DFT results

| Compound | Space group | Case | Method | Remark | Result | experiment |
|---|---|---|---|---|---|---|
| Ta₂P₃ | P6̄m2, No. 187 | - | HSE06 | - | ΔHf -0.77 eV per atom | - |
| La2Pd9Ga | Cmmm | - | r²SCAN | - | magnitude of CQ(Ga) 37.1 MHz; highest-frequency Ga NQR line 19.8 MHz | - |
| Ag₂HgSeCl₂ | Cmc2₁, No. 36 | - | r2SCAN+rVV10 | - | me* along c 0.27 m0; electron effective mass along b 0.34 m0; effective mass of electrons along the crystallographic a axis 0.43 m0 | - |
| Lu2TiO5 | Cmcm | electrons | r2SCAN with spin–orbit coupling | The electrons are so heavy that they may hop rather than move in bands, which the calculation assumes | thermopower at 600 K for a doping level of 1e+18 cm⁻³ -840 uV/K; thermopower at 600 K for a doping level of 1e+19 cm⁻³ -641 uV/K; thermopower at 600 K for a doping level of 1e+20 cm⁻³ -443 uV/K; thermopower at 600 K for a doping level of 1e+21 cm⁻³ -242 uV/K | - |
| Ga2Al3N5 | C2/m | - | HSEsol | - | theoretical bandgap energy 3.84 eV | Al0.6Ga0.4N (alloy, wurtzite, P63mc): band gap 4.72 eV (film, 295 K, optical transmission) |
| CsMo₃O₉ | C2/m, No. 12 | - | HSE06 | - | max abs(m) in Mo atomic spheres 0.10 μB | - |
| Cs₂NaAu₂ | C2/c, No. 15 | - | r²SCAN | - | real part of the dielectric function at 633 nm 1.3; ε2 at 633 nm 6.4 | - |
| LiTl₄Pa₃Se₈ | R3̄m, No. 166 | - | r2SCAN+rVV10 | - | distance between the nearest protactinium and selenium atoms 2.86 Å; distance between the nearest lithium and selenium atoms 2.89 Å; distance between the nearest thallium and selenium atoms 3.27 Å | - |
| PbS | Cmcm, No. 63 | (010) face, outermost layer Pb, subsurface S, from the bulk band edges | r2SCAN+rVV10 | - | surface electron affinity 3.19 eV | PbS (Fm-3m): surface electron affinity 4.6 eV (300 K) |
| BaZn(BO₃)F | P6̄, No. 174 | - | r²SCAN | - | ΔHf -2.81 eV per atom | - |
| amorphous GeTe₉ | - | - | r2SCAN+rVV10 | a learned potential made the glass; its conductivities tend to be high | Cahill-Pohl lower limit to the thermal conductivity at 300 K 0.22 W m⁻¹ K⁻¹; glass-limit thermal conductivity from Cahill's formula for T ≫ ΘD 0.22 W m⁻¹ K⁻¹; compressional wave velocity 2.10 km/s; shear-wave velocity VS 1.12 km/s | - |
| Li2CdSiO4 | Pmn21 | electrons | HSE06 with spin–orbit coupling | - | thermopower at 900 K for a doping level of 1e+18 cm⁻³ -530 uV/K; thermopower at 900 K for a doping level of 1e+19 cm⁻³ -334 uV/K; thermopower at 900 K for a doping level of 1e+20 cm⁻³ -153 uV/K | - |
| Ca₂Co₁₂P₇ | P6̄, No. 174 | (112̄0) face, outermost layer CoP, subsurface P and, on the other side, outermost layer Co, subsurface Ca₂P | r²SCAN | - | mean specific surface energy 1.95 J/m^2; average tensile surface stress (τ11 + τ22)/2 1.1 N/m | - |
| MgCo₂S₄ | Fd3̄m, No. 227 | - | DD-r2SCANH | - | theoretical bandgap energy 1.83 eV | - |
| Rb3ScNp2Te6 | C2/m | - | r2SCAN+rVV10 | - | E_hull 11 meV/atom; E_coh 4.06 eV per atom; density 5.75 g/cm3 | - |
| Pt₂Si contact on InAlP₂(110) | - | - | r²SCAN | - | interface energy 0.64 J/m^2 | - |
| SrAg₂NiF₆ | P2₁/c, No. 14 | - | r2SCAN+U | - | Curie-Weiss temperature θCW -0.28 K | - |
| Ca₄Ag₃Au | P4/mmm, No. 123 | - | r²SCAN | - | mean atomic volume 24.6 Å³ per atom | - |
| Sn2S2TeSe | Pmc21 | - | r2SCAN+rVV10 | doubtful: it includes the strain energy of another functional's geometry | ΔHf -0.41 eV per atom | - |
| Sr₄CeTh₃P₈ | R3̄m, No. 166 | - | r2SCAN+rVV10 shifted to the HSE06 gap | - | refractive index perpendicular to the c axis at 589 nm 3.25; refractive index along the c axis at 589 nm 3.08 | - |
| K(HF)(H₂PO₄) | P2₁/c, No. 14 | hole-type charge carriers | HSE06 with spin–orbit coupling | The holes are so heavy that they may hop rather than move in bands, which the calculation assumes | thermopower at 900 K for a doping level of 1e+18 cm⁻³ 815 uV/K; thermopower at 900 K for a doping level of 1e+19 cm⁻³ 617 uV/K; thermopower at 900 K for a doping level of 1e+20 cm⁻³ 418 uV/K; thermopower at 900 K for a doping level of 1e+21 cm⁻³ 220 uV/K | - |
| Zr-Al-Cu glass (22 at.% Al and 15 at.% Cu, balance Zr) | - | - | r²SCAN | a learned potential made the glass; this method failed its lab check | total thermal conductivity κ_tot at T = 300 K 4.73 W m⁻¹ K⁻¹; κe at 300 K 4.20 W m⁻¹ K⁻¹; phonon thermal conductivity at 300 K 0.53 W m⁻¹ K⁻¹ | - |
| VP | Pnma, No. 62 | - | r²SCAN | - | volume-normalised absorption cross-section of a small spherical particle in water over 400–700 nm 14 μm²/μm³; volume-normalised absorption cross-section of a small spherical particle in water over 700–1350 nm 4.1 μm²/μm³ | - |
| La₃In₂Ga₃O₁₂ | Ia3̄d, No. 230 | - | r²SCAN | - | rms atomic displacement of lanthanum per Cartesian direction at 0 K 0.032 Å; rms atomic displacement of indium per Cartesian direction at 0 K 0.032 Å; rms atomic displacement of gallium per Cartesian direction at 0 K 0.036 Å; rms atomic displacement of oxygen per Cartesian direction at 0 K 0.055 Å | - |
| ZnCo₃Fe₈O₁₆ | P4̄m2, No. 115 | - | r2SCAN+U | - | density 5.20 g/cm3; decomposition energy (negative if stable) 8 meV/atom | - |
| Cs3MnI5 | I4/mcm | - | r2SCAN+U+rVV10 | - | Curie-Weiss temperature θCW -0.25 K | - |
| TaRhPdPt | I4̄m2, No. 119 | - | r²SCAN | - | Ta 5d partial density of states at the Fermi level per eV per Ta atom 0.50; Rh 4d partial density of states at the Fermi level per eV per Rh atom 0.59; Pd 4d partial density of states at the Fermi level per eV per Pd atom 0.37; Pt 5d partial density of states at the Fermi level per eV per Pt atom 0.32 | - |
| Pt₂Al | Pnma, No. 62 | (100) face, d_slab = 8.1 Å | HSE06 | - | density of electronic states g(E) within roughly 0.2 eV on either side of the Fermi level 0.313 states/eV per atom | - |
| Mg₂ZrRh | I4/mmm, No. 139 | - | r²SCAN | - | mean atomic volume 19.5 Å³ per atom | - |
| SeS₂ | P1, No. 1 | - | r2SCAN and r2SCAN+rVV10 | signs depend on the cell's orientation | r33 0.60 pm/V; r31 -0.58 pm/V; r42 -0.48 pm/V; r13 0.11 pm/V; r23 -0.05 pm/V; r51 -0.05 pm/V | - |
| Mg2Ir5PtB2 | P4/mbm | - | r²SCAN | - | real part of the dielectric function at 633 nm -0.07; ε2 at 633 nm 27 | - |
| LaMg₂NiAl | P4/mmm, No. 123 | - | r²SCAN | - | bulk modulus B 62 GPa | - |